DFT results

NbHf2C2N [I4mm], using the Hf2ZrC2N cell parameters
functional: AM05
theoretical band gap: 0.00 eV

BaSiN2(010) on top of Cu3NbS4(110)
functional: r2SCAN+rVV10
shortest distance across: 1.96 Å

CoHoCsSe3 [Cmcm]
functional: r2SCAN+rVV10
largest spin moment within a sphere without 4f moments: 2.29 μB

Zn2SnTa2O8 [C2/c]
functional: r2SCAN
electron density of states mass: 7.4 m_e
effective density of conduction states at 300 K: 5.1e+20 per cm³
distance to the next conduction band: 0.01 eV
hole mass: 5.4 m_e
hole density of states mass: 7.2 m_e
effective density of valence states at 300 K: 4.9e+20 per cm³

Al4SbAs3 [P-43m], antimony vacancy defect
functional: r2SCAN+rVV10 with HSE06 band edges
remark: further charges may be stable
transition level above valence band (+1/-1): 0.94 eV
transition level below conduction band (+1/-1): 0.42 eV

ZrZn2Ge [P4/mmm]
functional: PET-MAD-S 1.6 (machine-learned potential)
remark: without LO-TO splitting
highest zone-center phonon: 244 cm-1

CdCs3H5 [I4/mcm]
functional: r2SCAN
electron mass (in the ab plane): 1.1 m_e
electron mass (along c): 0.57 m_e

szomolnokite (FeSO4·H2O) [C2/c]
functional: r2SCAN, Reuss's bound, as under hydrostatic pressure
bulk modulus: 46 GPa
experimental value: bulk modulus = 45 GPa (high-pressure diffraction)

Ni2SmSi2(1 0 4) surface [I4/mmm], nonmagnetic calculation
functional: PBEsol
surface energy: 1.75 J/m2

FeNaRb2OF5 [I4mm]
functional: r2SCAN+U shifted to the HSE06 gap
refractive index at 589 nm (across c): 1.54
refractive index at 589 nm (along c): 1.78

C15H12N4O4 [P-1]
functional: r2SCAN+rVV10
formation energy: -0.26 eV/atom

CeRuH5 [Immm]
functional: r2SCAN
site moments (Ru): 0.04 μB

BiYI6 [C2]
functional: r2SCAN+rVV10
shear modulus: 6.8 GPa
Young's modulus: 17.0 GPa
Poisson ratio: 0.25
density: 5.12 g/cm³
hydrostatic bulk modulus: 11.4 GPa
universal anisotropy index: 0.38

GaZrSc2O [P4/mmm]
functional: r2SCAN
permittivity at 633 nm (ε1): 3.0
permittivity at 633 nm (ε2): 25

BiPaSi2O8 [I-4m2]
functional: r2SCAN shifted to the HSE06 gap
onset of direct absorption at 1 per μm: 3.71 eV
theoretical onset above band gap: 0.17 eV
onset of direct absorption at 10 per μm: 4.06 eV
direct absorption at 589 nm: 0.00 per μm
efficiency of an ideal solar cell 0.5 μm thick by direct absorption: 0.5 %

V2TlCs3O8 [P-3m1]
functional: r2SCAN
energy above hull: 22 meV/atom
cohesive energy: 4.77 eV/atom
density: 5.24 g/cm³
formation energy with spin-orbit coupling: -2.175 eV/atom